DFT results

Cd2GeAs4 [Pnma], holes | r2SCAN with spin–orbit coupling (remark: The undoped crystal's own electrons and holes change the coefficient by 10 μV/K or more up to 10¹⁸ per cm³ at 600 K and up to 10¹⁹ at 900 K, and the second set's often at heavier doping and lower temperature too. Those values, of which some even have their sign reversed, hang on the gap, and on giving electrons and holes the same relaxation time. r2SCAN usually makes a gap too narrow. HSE06 gives these bands a gap of 0.66 eV) | 600 K Seebeck coefficient when doped to 1e+18 carriers per cubic centimeter: 158 μV K⁻¹ | 600 K Seebeck coefficient when doped to 1e+19 carriers per cubic centimeter: 316 μV K⁻¹ | 600 K Seebeck coefficient when doped to 1e+20 carriers per cubic centimeter: 156 μV K⁻¹ | 600 K Seebeck coefficient when doped to 1e+21 carriers per cubic centimeter: 70 μV K⁻¹
trirutile ZnTa2O6 | DFT (r2SCAN) | volume: 11 Å^3/atom [measured: ZnTa2O6 (Pbcn): volume = 11.32 Å³/atom (diffraction)]
monoclinic CeCo2Cl8 [C2/c] | r2SCAN+U+rVV10 | maximum integrated spin magnetization within an atomic sphere: 2.67 μB | average spin splitting within 1 eV below the valence band maximum: 0.027 eV | average spin splitting in the lowest 1 eV of unoccupied states: 0.001 eV | energy by which the best altermagnetic configuration is favored over the best non-altermagnetic one: -0.2 meV per magnetic atom
Pd2Pt9Zn [P4/mmm] | DFT (r2SCAN) | per-atom electron population of the occupied Pd(4d) states: 9.3 | mean energy of the filled palladium 4d states measured from the Fermi level: -2.79 eV | per-atom electron population of the occupied Pt(5d) states: 9.0 | mean energy of the filled platinum 5d states measured from the Fermi level: -3.31 eV | per-atom electron population of the occupied Zn(3d) states: 10 | mean energy of the filled zinc 3d states measured from the Fermi level: -7.15 eV
monoclinic CsK2VF6 [P21/c] | r2SCAN+U shifted to the HSE06 gap | refractive index extrapolated to infinite wavelength: 1.45 | ε_inf: 2.10 | n at 589 nm: 1.46 | optical birefringence (λ → ∞): 0.007 | birefringence at 589 nm: 0.007 | Vd: 82
monoclinic BiSbSeTe2 [P2/m] | r2SCAN+rVV10 | ΔHf: -0.3 eV/atom
monoclinic CsRb2O [C2/c] | r2SCAN+rVV10 | E_coh per atom: 2.15 eV/atom | mass density: 2.82 g/cm3
tetragonal LaY2Pt2 [P4/mbm] | DFT (r2SCAN) | per-atom electron population of the occupied La(5d) states: 2.4 | mean energy of the filled lanthanum 5d states measured from the Fermi level: -2.06 eV | per-atom electron population of the occupied La(4f) states: 0.2 | mean energy of the filled lanthanum 4f states measured from the Fermi level: -2.22 eV | per-atom electron population of the occupied Y(4d) states: 1.9 | mean energy of the filled yttrium 4d states measured from the Fermi level: -2.45 eV
monoclinic Rb3KNp2Te6 [C2/m] | hybrid DFT (HSE06) | calculated band gap: 1.0 eV
tetragonal Ag2HgSiTe4 [I-42m] | r2SCAN+rVV10 | DOS at EF with SOC: 0.003 per eV per atom
Ca4PtBiO [I4mm] | r2SCAN+rVV10 | N_3d(EF) of Ca in states/(eV·Ca atom): 0.32 | N_5d(EF) of Pt in states/(eV·Pt atom): 0.075 | N_6s(EF) of Bi in states/(eV·Bi atom): 0.022 | N_6p(EF) of Bi in states/(eV·Bi atom): 0.14 | N_2p(EF) of O in states/(eV·O atom): 0.038
monoclinic C14H14Cl2N2O4Pt [C2/c] | r2SCAN+rVV10 | Vzz(N): -3.61 ×10²¹ V/m² | nitrogen electric field gradient (EFG) asymmetry parameter: 0.19 | size of the N NMR quadrupolar coupling CQ: 1.78 MHz | position of the highest-frequency peak in the nitrogen NQR spectrum: 1.42 MHz | Vzz(Cl): 20.0 ×10²¹ V/m² | chlorine electric field gradient (EFG) asymmetry parameter: 0.11
monoclinic WSb2S [C2/m] | DFT (r2SCAN) | worst-axis ρ0λ: 506 ×10⁻¹⁶ Ω m²
triclinic C6H5NO5S [P-1] | r2SCAN+rVV10 | elastic constant C11: 44.6 GPa | elastic constant C12: 18.1 GPa | elastic constant C13: 20.6 GPa | elastic constant C22: 55.4 GPa | elastic constant C23: 11.9 GPa | elastic constant C33: 29.0 GPa
Rh3InSnS2 [R-3m], 119Sn Mössbauer spectrum | DFT (r2SCAN) | Sn IS vs. CaSnO3 or SnO2: 2.03 mm/s | Sn quadrupole splitting: 2.48 mm/s | Vzz(Sn): -29.9 ×10²¹ V/m² | tin electric field gradient (EFG) asymmetry parameter: 0.00
MnF2 [Pbcn] | r2SCAN+U | maximum magnetic moment on an individual atom: 4.23 μB | magnetisation μ0M: 0.00 T | energy advantage of parallel spin alignment over the best alternative arrangement: -18 meV per magnetic atom [measured: MnF2 (rutile, P42/mnm): ordered moment = 5 μB (for Mn)]